Computed values

1. RaB2O4 in Pbcn: HSE06 calculated least direct gap 6.00 eV
2. tetragonal intermetallic EuPd₂In₇ in I4/mmm, No. 139: r2SCAN plasma frequency 4.23 eV, rms Fermi velocity 7.00 ×10⁵ m/s, resistivity times mean free path 20.4 ×10⁻¹⁶ Ω m², lowest plasma frequency 3.58 eV, highest plasma frequency 4.52 eV, resistivity times mean free path along best axis 18.4 ×10⁻¹⁶ Ω m²
3. rock-salt KI(100) on tetragonal PtS(101): r²SCAN+rVV10 with HSE06 band edges valence offset (film less substrate) -1.79 eV, conduction offset (film less substrate) 1.35 eV
4. Ca2GaMoO6 in P21/c, (001) surface, ending in half a plane of Ca2O2 over 2 O: r²SCAN+U moment within spheres of topmost atoms (Mo) 0.47 μB
5. orthorhombic bismuth tantalate in Pnc2, No. 30: r2SCAN strongest Raman line 276 cm-1, strongest Raman line percent of area 9, strongest Raman line efficiency 180 ×10⁻⁹ per cm per sr, total Raman efficiency 1900 ×10⁻⁹ per cm per sr, mean electronic permittivity 5.48
6. Fm-3m Ag(100) on P21/m Bi2In4S9(100): r²SCAN+rVV10 with HSE06 band edges (remark: this method failed a lab check: a barrier's change between two metals on one substrate) electron barrier -0.225 eV, hole barrier 2.53 eV
7. trigonal TiWP₂ (titanium tungsten phosphide) in P-3m1, No. 164: r²SCAN+SOC (remark: doubtful: it includes the strain energy of another functional's geometry) formation energy -0.8 eV/atom
8. La2RhPt in Amm2: r2SCAN states at Fermi level with spin-orbit coupling 0.53 per eV per atom, cohesive energy with spin-orbit coupling 5.54 eV/atom
9. tetragonal manganese disulfide in P4₂/mnm, No. 136: PBEsol calculated band gap 0.0 eV; vs expt.: MnS2 (Pa-3): band gap = 2.0 eV (approximate value quoted from Zhou et al.)
10. SrNiGe in C2/m: r2SCAN mean Bader charge (Sr) 1.37 e, mean Bader charge (Ni) -0.54 e, mean Bader charge (Ge) -0.82 e
11. LaWN3 in P4mm: r2SCAN interband onset 0.34 eV, sunlight absorbed by an opaque piece 69 %, daylight through a 10 nm film 60 %, width of hyperbolic range 0.00 eV, mean interband ε2 from 800 to 2500 nm 4.2
12. cubic ordered In₀.₈₇₅Al₀.₁₂₅ in Fm-3m, No. 225: r2SCAN mean Bader charge (In) -0.02 e, mean Bader charge (Al) 0.12 e
13. Tl2Cu2SnS4 in Ibam: r²SCANh formation energy -0.4 eV/atom
14. Fr2RbCrF6 in Fm-3m: r²SCAN+U magnetisation 0.18 T
15. LaCuI in P-3m1: r²SCAN+rVV10 plasma frequency 2.08 eV, rms Fermi velocity 3.13 ×10⁵ m/s, resistivity times mean free path 38.9 ×10⁻¹⁶ Ω m², lowest plasma frequency 0.30 eV, highest plasma frequency 2.54 eV, resistivity times mean free path along best axis 26.2 ×10⁻¹⁶ Ω m²
16. monoclinic Ca₂Ga₃Ge (calcium gallium germanide) in Cm, No. 8: r2SCAN interband ε2 (3 eV) 18, interband ε2 (5 eV) 5.0
17. orthorhombic VRu₂P (vanadium ruthenium phosphide) in Cmcm, No. 63: r2SCAN plasma frequency 2.51 eV, rms Fermi velocity 2.27 ×10⁵ m/s, resistivity times mean free path 20.7 ×10⁻¹⁶ Ω m², lowest plasma frequency 1.63 eV, highest plasma frequency 3.41 eV, resistivity times mean free path along best axis 12.6 ×10⁻¹⁶ Ω m²
18. monoclinic Na₃Mn₂USe₆ (sodium manganese uranium selenide) in C2/m, No. 12: r2SCAN volume 23 Å³/atom
19. orthorhombic HfNbC₂ (hafnium niobium carbide) in Pmmn, No. 59: PET-OMAD-S (machine-learned potential) shear modulus (Hill average) 157.7 GPa, Young's modulus (Hill average) 391.7 GPa, Poisson's ratio (Hill average) 0.242, longitudinal speed of sound in a polycrystal 6.614 km/s, transverse speed of sound in a polycrystal 3.857 km/s, elastic Debye temperature 563.1 K
20. fcc gadolinium: r2SCAN largest spin moment within a sphere 7.64 μB; vs expt.: Gd (phase not stated): ordered moment = 7 μB (for Gd, 4.2 K, neutron diffraction)
21. BaZr2RuGe in P4/nmm: PBEsol volume 25 Å³/atom
22. SrY2O4 in Cmcm, at 600 K: r2SCAN lattice thermal conductivity within one 100 nm grain (a) 4.8 W/(m K), lattice thermal conductivity within one 100 nm grain (b) 2.8 W/(m K), lattice thermal conductivity within one 100 nm grain (c) 2.3 W/(m K)
23. monoclinic intermetallic Ba₈RhPdAu₂ in P2/m, No. 10: r2SCAN electrons per atom (filled shells, Ba 5p) 6.0, band centre from the Fermi level (filled shells, Ba 5p) -14.35 eV, electrons per atom (filled shells, Rh 4d) 9.1, band centre from the Fermi level (filled shells, Rh 4d) -1.80 eV, electrons per atom (filled shells, Pd 4d) 9.7, band centre from the Fermi level (filled shells, Pd 4d) -2.88 eV
24. monoclinic Y₂Mo₄O₁₅ (yttrium molybdenum oxide) in P2₁/c, No. 14: r2SCAN electronic permittivity by r2SCAN 3.41